DFT results

Within r2SCAN+rVV10, ordered Sn0.5Ge0.5Se (Pmc21, #26) is found to have an elastic shear modulus of 20.6 GPa, an E of 50.4 GPa, a Poisson's ratio of 0.22, a mass density of 5.73 g/cm^3, a hydrostatic bulk modulus of 28.2 GPa and a universal anisotropic index of 1.4.
γ''-NbNi3 (I4/mmm) was studied in PET-OMat-S (machine-learned potential), where its min. optical phonon freq. at Γ (imag. as negative) equals 171.9 1/cm.
Within hybrid DFT (HSE06), the Ga-Mn pair (Ga_i–Mn_Ga) in GaN (remark: Mn_Ga–Ga_i(+1) has rearranged away from the named sites) is found to have an E_b (n-type limit, E_F = E_c, positive = bound) of 1.82 eV and an E_b (neutral pair from neutral constituents, positive = bound) of 3.42 eV.
TaW2 (C2/m) was studied in DFT (r2SCAN), where its imaginary dielectric function ε_2 (interband only) at 0.5 eV equals 68, its imaginary dielectric function ε_2 (interband only) at 0.75 eV equals 42, its imaginary dielectric function ε_2 (interband only) at 1 eV equals 31, its imaginary dielectric function ε_2 (interband only) at 1.25 eV equals 30, its imaginary dielectric function ε_2 (interband only) at 1.5 eV equals 27 and its imaginary dielectric function ε_2 (interband only) at 2 eV equals 22.
Within r2SCAN with HSE06 band edges, substitutional Ge on the P site (Ge_P) in pyrite-type PtP2 (in the growth that favours it most) is found to have a defect formation enthalpy with the Fermi energy at midgap of 0.14 eV.
NaLiNb2Se4 (P-3m1) (at 300 K) was studied in DFT (r2SCAN), where its median v_g (heat carriers, highest-κ direction) equals 2.1 km s⁻¹ and its median lifetime of phonons carrying heat along the best-conducting direction equals 12 ps.
Na4NiTeO6 (P-1) (at 300 K) was studied in r2SCAN+U, where its a-axis κ_ph within one 100 nm crystallite equals 2.8 W/m·K, its κ_L along b in a single 100 nm grain equals 1.9 W/m·K and its κ_L along c in a single 100 nm grain equals 1.9 W/m·K.
Within DFT (r2SCAN), Ti2GeWN6 (R-3m) is found to have a calculated minimum direct energy gap of 0.63 eV.
KY2FeO6 (R-3, #148) was studied in DFT (PBEsol), where its magnetic moment per atom equals 0.3 μ_B/atom.
SrTiF6 (R-3, #148) was studied in DFT (r2SCAN) (remark: without LO-TO splitting), where its highest Γ-point phonon frequency equals 624 1/cm.
Sc2PbS (R-3m) was studied in Eliashberg theory (on r2SCAN's linear response, with PBEsol's spin-orbit correction), where its linear specific heat coefficient γ_el (r2SCAN, incl. any SOC correction) equals 15.85 mJ/(mol K²), its anisotropic Eliashberg T_c (r2SCAN, with any spin-orbit correction) equals 7.7 K, its electron-phonon coupling constant λ equals 1.00, its T_c (isotropic Migdal–Eliashberg) equals 7.4 K, its r2SCAN pairing gap variation over the Fermi surface, with spin-orbit correction if any equals 57 % and its intrinsic London penetration depth from r²SCAN, with any correction for spin-orbit coupling equals 73 nm.
Within r2SCAN + SOC, SrNi2S4 (P21/m, #11) (remark: The undoped crystal's own electrons and holes change the coefficient by 10 μV/K or more up to 10¹⁹ per cm³ at 600 K and up to 10²⁰ at 900 K, and the second set's often at heavier doping and lower temperature too. Those values, of which some even have their sign reversed, hang on the gap, and on giving electrons and holes the same relaxation time. r2SCAN usually makes a gap too narrow) is found to have a number density of carriers of each sign without doping at 600 K of 5e+17 cm^-3 and a number density of carriers of each sign without doping at 900 K of 8.7e+18 cm^-3.
Within DFT (r2SCAN), Sr2Mg5Zn12 (R-3m, #166) is found to have a color coordinate L* of 88, a CIELAB a* of 1, a CIE b* of 2 and a metric chroma C*_ab of 2.
Within HSE06 + SOC, conduction electrons in double perovskite Sr2CaTeO6 is found to have a S at carrier concentration 1e+18 cm⁻³ and T = 300 K of -400 μV K⁻¹, a S at carrier concentration 1e+19 cm⁻³ and T = 300 K of -210 μV K⁻¹ and a S at carrier concentration 1e+20 cm⁻³ and T = 300 K of -67 μV K⁻¹.
A Se vacancy defect (Vac_Se) in InAsSe3 (C2/m, #12) (site 4i at 0.43 0 0.81) was studied in DD-RSH-CAM (remark: further charges may be stable), where its (2+/+) CTL above the VBM equals 0.85 eV, its (2+/+) CTL below the CBM equals 0.35 eV, its (+/0) CTL above the VBM equals 1.06 eV and its (+/0) CTL below the CBM equals 0.15 eV.
Within r2SCAN+rVV10, Pd3Te2 (Cmcm, #63) is found to have a magnetic moment per atom of 0.0 μ_B/atom.
Within dielectric-dependent PBE0, 3C-SiC covered by GaYO3 (remark: a learned potential made the glass; this method failed its lab check) is found to have a calculated insulator bandgap E_g of 5.424 eV.
Holes in anti-Ruddlesden–Popper Ca4As2O (I4/mmm) was studied in HSE06 + SOC, where its S at carrier concentration 1e+18 cm⁻³ and T = 600 K equals 579 μV K⁻¹, its S at carrier concentration 1e+19 cm⁻³ and T = 600 K equals 382 μV K⁻¹, its S at carrier concentration 1e+20 cm⁻³ and T = 600 K equals 198 μV K⁻¹ and its S at carrier concentration 1e+21 cm⁻³ and T = 600 K equals 81 μV K⁻¹.
Within r2SCAN + SOC, conduction electrons in LaAsP4 (P21/m, #11) (remark: The undoped crystal's own electrons and holes change the coefficient by 10 μV/K or more up to 10¹⁹ per cm³ at 600 K and up to 10²⁰ at 900 K, and the second set's often at heavier doping and lower temperature too. Those values hang on the gap, and on giving electrons and holes the same relaxation time. r2SCAN usually makes a gap too narrow. HSE06 gives these bands a gap of 0.63 eV) is found to have a S at carrier concentration 1e+18 cm⁻³ and T = 300 K of -402 μV K⁻¹, a S at carrier concentration 1e+19 cm⁻³ and T = 300 K of -219 μV K⁻¹ and a S at carrier concentration 1e+20 cm⁻³ and T = 300 K of -70 μV K⁻¹.
Within hybrid DFT (HSE06), the random-alloy phase of Ge0.257Pb0.743Te (Fm-3m, #225) (remark: The cell didn't keep the structure that is given, since the atoms of one kind of site moved 0.10 Å together, so its values are those of a distorted form) is found to have a calculated bandgap energy of 1.2 eV.
GaNpSn2Br8 (P2/m, #10) was studied in r2SCAN+rVV10, where its absolute value of the spin moment μ_S at the Np site (SOC included) equals 3.62 μ_B.
Zr2Co (I4/mcm) was studied in rVV10, where its formation energy from the elements equals -0.3 eV atom⁻¹. Experimentally, it has a formation enthalpy of -79.19 kJ/mol (298 K, direct synthesis calorimetry).
Ho5Os4Ge10 (P4/mbm, #127) was studied in DFT (r2SCAN), where its bulk modulus K equals 129 GPa.
Ba4MnTi3(BO3)8 (R-3c, #167) was studied in r2SCAN+rVV10, where its elastic shear modulus equals 42 GPa and its E equals 111 GPa.
SnSe2/MgAl2S4 bilayer was studied in HSE06 with r2SCAN's spin-orbit shift, where its calculated E_g(bottom layer) equals 3.02 eV and its calculated E_g(top layer) equals 1.45 eV.
Within DFT (r2SCAN), the random-alloy phase of Cu2HgGe0.267Sn0.733S4 (I-42m, #121) is found to have a volume per atom of 21 A^3/atom.
Within DFT (r2SCAN), SrCu2GeSe4 (Ama2) (at 300 K) is found to have an a-axis phonon thermal conductivity κ_ph of 1.4 W/m·K, a lattice thermal conductivity along the b axis of 1.0 W/m·K and a κ_ph ∥ c of 1.5 W/m·K.
MgFeScO4 (Imma, #74) (at 600 K) was studied in r2SCAN+U, where its phonon frequency below which 50% of the heat is carried for a grain size of 100 nm equals 116 1/cm and its phonon frequency below which 90% of the heat is carried for a grain size of 100 nm equals 287 1/cm.
Within DFT (r2SCAN), ZrRu3C (Pm-3m, #221) is found to have a r2SCAN square-wire resistivity ρ (w = 8 nm, T = 300 K, any SOC correction included) of 36.9 μΩ cm, a Drude relaxation time at 300 K (r2SCAN, with any spin-orbit correction) of 24.2 fs, a phonon-limited resistivity at 77 K from the Ziman formula (r2SCAN, including any spin-orbit correction) of 1.35 μΩ cm, a bare plasma frequency from the r2SCAN functional, after any correction for spin-orbit effects of 4.18 eV, a (1/ρ)(dρ/dT) of the phonon-limited resistivity at 300 K in r2SCAN with any SOC correction of 0.380 % per K and a maximum-to-minimum directional resistivity ratio from r2SCAN with any spin-orbit coupling correction of 1.00.
β-Ga2O3/β-Al1.25In0.5Ga0.25O3 (substrate: β-Ga2O3(001)) was studied in a dielectric-dependent hybrid + SOC (remark: this method failed a lab check: barrier for holes), where its VBO (first layer − the second layer) equals 0.145 eV.
Within DFT (r2SCAN), CsMg2Zn2P3 (Pmmm) is found to have a m_e*[010] of 0.20 mₑ, an electron effective mass along the c axis of 0.38 mₑ and an electron mass parallel to the a-axis of 0.44 mₑ.
SiGe7 (P-4m2) (at 2 GPa) was studied in DFT (PBEsol), where its min. optical phonon freq. at Γ (imag. as negative) equals 63.80 1/cm.